DFT results

Calculations on Ba2CuO3 (space group Immm) with r2SCAN+U yield a ΔH_f of -2.25 eV atom⁻¹. With r²SCAN, we obtain for La4AuZn3 (space group P4/mmm, tetragonal) a K_0 of 54 GPa. Calculations on NaLaSe2 (space group R-3m) with r2SCAN+rVV10 yield an axial strain ε_a (%) at a volume strain of 1% of 0.23 and a Δc/c_0 in percent at a ΔV/V_0 of 1% of 0.55. With r²SCAN, we obtain for TiPd8Ge2 (space group C2/m) an ε′(633 nm) of -2.4 and an imaginary part of the dielectric function at 633 nm of 29. With r²SCAN, we obtain for Ni3PdPt4Bi8 (space group P-3m1) a D(E) averaged from about 0.4 eV below to about 0.4 eV above E_F of 0.527 states/eV per atom. Calculations on sodium orthophosphate (space group I-42m, tetragonal) with HSE06 yield a calculated smallest direct gap of 5.890 eV. With r2SCAN+rVV10, we obtain for RbPbYTe3 (space group P21/m) a zz component of the Y electric-field-gradient tensor in its principal axis system of 1.06 ×10²¹ V/m² and an EFG asymmetry (Y) of 0.83. Calculations on a vacant O site (VO) in paracelsian-type SrGa2Si2O8 (lattice site 4e (0.01, 0.07, 0.31), growth environment where the defect forms most readily) with r2SCAN with HSE06 band edges (remark: further charges may be stable) yield a formation energy in the +2 charge state with the Fermi level at the valence band maximum of -3.96 eV, a formation energy in the +1 charge state with the Fermi level at the valence band maximum of -0.47 eV and a formation energy in the 0 charge state with the Fermi level at the valence band maximum of 1.41 eV. With r²SCAN, we obtain for U2PH2S (space group P-3m1, trigonal) a magnetic moment of 0.00 μB/atom. With PET-OMAD-S (machine-learned potential), we obtain for ordered Hf1.5Ti1.5Al0.75In0.25 (space group Fmm2, orthorhombic) a K_0 of 106 GPa. With GAM, we obtain for lead monotelluride (space group P63/mmc, hexagonal) (+1.6% [11-20] uniaxial strain, lateral dimensions fixed) a ΔE vs. the undeformed cell of 1.168 meV per atom and a uniaxial stress σ (positive in tension) of 0.693 GPa. With r²SCAN, we obtain for ScNiIn5 (space group P4/mmm) a product of resistivity and electron mean free path along the least favourable axis of 22.2 ×10⁻¹⁶ Ω m². With r2SCAN+U, we obtain for HgUBr6 (space group P-1) an average Bader volume per Hg atom of 22.8 Å^3, an average Bader volume per U atom of 20.5 Å^3 and an average Bader volume per Br atom of 37.9 Å^3. With r²SCAN, we obtain for K2Si2O5 (space group Cc) an average Bader charge of K of 0.87 e, an average Bader charge of Si of 3.32 e and an average Bader charge of O of -1.68 e. Calculations on CaAg2Zn2 (space group I4/mmm, tetragonal) with r²SCAN yield a C33 of 95.33 GPa, a C44 of 24.89 GPa, a VRH Poisson's ratio of 0.366, a longitudinal acoustic velocity (polycrystalline average) of 3.744 km/s, a transverse elastic wave velocity in the polycrystal of 1.719 km/s and a Θ_D (elastic) of 212.4 K. Calculations on a random alloy of Hg0.486Mg0.514Te (space group F-43m) with HSE06 yield a calculated VBM–CBM gap of 1.47 eV. With TASK, we obtain for BaMgS2 (space group Pmmn, orthorhombic) an effective mass of electrons of 0.50 m_0. Calculations on LaSc4Au5 (space group P4/mmm, tetragonal) with r²SCAN yield a shortest Sc–Au bond length of 2.86 angstrom and a shortest La–Au bond length of 3.30 angstrom. Calculations on C49 zirconium disilicide with r²SCAN yield an electron-phonon resistivity at 300 K of 17.0 μΩ·cm. Experimentally, it has a resistivity of 35 μΩ cm (295 K). Calculations on BaSrPtGa (space group R3m, rhombohedral) with r2SCAN+rVV10 yield a wavelength of the reflectance dip of 390 nm and a R_min at the reflectivity dip of 25 %. Calculations on Ra incorporated on the K sublattice (RaK) (site 2 of 2) in K2NaSbCl6 (space group R3, rhombohedral) (1/8 substitution) with PBEsol yield an energy of substitution of -0.34 eV. With r2SCAN+rVV10, we obtain for UH4I5 (space group I4, tetragonal) an average Bader volume per U atom of 20.7 Å^3, an average Bader volume per H atom of 9.8 Å^3 and an average Bader volume per I atom of 51.9 Å^3. With PBEsol, we obtain for copper(I) chromite (space group Cmcm, orthorhombic) (under uniaxial strain of +1.5% in the [100] direction) a longest Cu–neighbour distance in the first coordination sphere of 1.833 angstrom and an average lateral strain of -0.310 %. Calculations on Mg5Pd6Si (space group Cmmm, orthorhombic) with r²SCAN yield an average energy of a set of vacancies of 0.97 eV.